{"formula": "PtNiFe₂", "sg": "P4/mmm", "xc": "DFT-r2SCAN", "N(EF) including spin-orbit coupling [per eV per atom]": 0.63, "spin-orbit-corrected cohesive energy E_coh [eV per atom]": 4.97}
{"formula": "ZnNi₆Ti", "sg": "P4/mmm", "xc": "DFT-r2SCAN", "second-order elastic constant C11 [GPa]": 351, "second-order elastic constant C12 [GPa]": 88.6, "second-order elastic constant C13 [GPa]": 168, "second-order elastic constant C33 [GPa]": 280, "second-order elastic constant C44 [GPa]": 136, "second-order elastic constant C66 [GPa]": 59.2}
{"formula": "cubic perovskite barium iridate", "xc": "RPBE", "volume per atom [Å³/atom]": 14, "expt.": "volume = 13.79 Å³/atom (diffraction)"}
{"formula": "In₄RbI₅", "case": "(100) film, about 11 Å thick ({310} on the underlying cubic axes), with Li for the outermost In", "xc": "DFT-PBEsol", "electron affinity (EA) [eV]": 2.8}
{"formula": "Na2NiH4", "sg": "I4/mmm", "case": "neutral Na vacancy, 35-atom cell", "xc": "DFT-r2SCAN", "DOS within ~0.4 eV of EF [states/eV per atom]": 0.138}
{"formula": "Y₂Ca", "sg": "P3̄m1", "xc": "DFT-r2SCAN", "heat of formation [eV per atom]": 0.1}
{"formula": "Pt₃Sr", "sg": "R3̄m", "xc": "DFT-r2SCAN", "volume per atom [Å³/atom]": 19}
{"formula": "ZnAu₄Y₂Si₃", "sg": "P4̄m2", "xc": "DFT-r2SCAN", "second-order elastic constant C11 [GPa]": 186, "second-order elastic constant C12 [GPa]": 75.6, "second-order elastic constant C13 [GPa]": 106, "second-order elastic constant C33 [GPa]": 170, "second-order elastic constant C44 [GPa]": 42.9, "second-order elastic constant C66 [GPa]": 40.2}